Computed values

At the HSE06 level, Ge2 Mg2 P3 Sb1 in C2 shows a computed VBM–CBM gap of 1.6 eV.

At the r²SCAN level, Nb1 O5 Pa1 in P222_1 shows a computed VBM–CBM gap of 2.8 eV.

At the G0W0@r²SCAN level, scheelite-type barium tungsten oxide (structure relaxed at the r²SCAN level) shows a computed VBM–CBM gap of 7.4 eV.

At the HSE06 level, Fr2NiH4 in P42/mnm shows a computed VBM–CBM gap of 3.5 eV.

At the HSE06 level, P1 S4 Sm1 in I4_1/acd (remark: 4f levels left out) shows a computed VBM–CBM gap of 3.3 eV.

According to r²SCAN+U, Co2SiO4 in Fd-3m has a computed VBM–CBM gap of 2.6 eV.

According to B3LYP, zinc metavanadate in C2 (under biaxial strain of +1.5% in the (100) plane) has a computed VBM–CBM gap of 4.4 eV. When unstrained ZnV2O6 (C2/m) is measured, the band gap is 2.09 eV (powder, diffuse reflectance).

According to r²SCAN+rVV10, Mg7 S3 Te4 in Imm2 has a computed VBM–CBM gap of 2.3 eV.

At the M11 level, Ba1 Ca1 Te2 in P4/mmm (using the SrCaTe2 cell parameters) shows a computed VBM–CBM gap of 6.4 eV.

At the GW (G0W0@r²SCAN) level, Ag1 P2 S6 Y1 in P-31c shows a computed VBM–CBM gap of 3.5 eV.

At the DD-r²SCANH with spin-orbit coupling level, Ag2MgSiTe4 in I-4 shows a computed VBM–CBM gap of 1.8 eV.

According to r²SCAN+rVV10, As3 Ga4 In1 P2 in Imm2 has a computed VBM–CBM gap of 1.0 eV.

At the r²SCAN level, ScW2Mn9 in C2 shows a computed VBM–CBM gap of 0.0 eV.

According to GGA-PBEsol, As1 Au1 Cu2 Te4 in I-42m (using the AgCu2AsTe4 cell parameters) has a computed VBM–CBM gap of 0.0 eV.

According to DSH, Ba1 S2 Sc2 Se2 in Cccm has a computed VBM–CBM gap of 4.3 eV.

At the HSEsol+SOC level, a (11-20)-oriented surface of Cd1 Hg2 S5 Zn2 in R3m (film 4.0 angstroms in thickness) shows a computed VBM–CBM gap of 2.8 eV.

At the HSE06 level, BaSrMgB2S6 in Cm (+2% biaxial strain in the (100) plane) shows a computed VBM–CBM gap of 2.7 eV.

According to r²SCAN, Cs2 Te3 Zr1 in Cmcm has a computed VBM–CBM gap of 1.1 eV.

At the HSE06 level, Hf2 O12 Tl1 V3 in R-3c shows a computed VBM–CBM gap of 4.2 eV.

According to HSE06, Cl2 Cu2 O6 Se2 Sr1 in P2_1 has a computed VBM–CBM gap of 3.6 eV.

According to HSE06, Cr1 V3 Zr2 in R-3m has a computed VBM–CBM gap of 0.0 eV.

According to r²SCAN+U, Cs2 Cu3 F12 Pd1 in R-3m has a computed VBM–CBM gap of 2.3 eV.

According to r²SCAN, γ-TiCu (under biaxial strain of -2.4% in the (100) plane) has a computed VBM–CBM gap of 0.0 eV.

At the r²SCAN level, a sheet of diarsenic triselenide shows a computed VBM–CBM gap of 0.8 eV.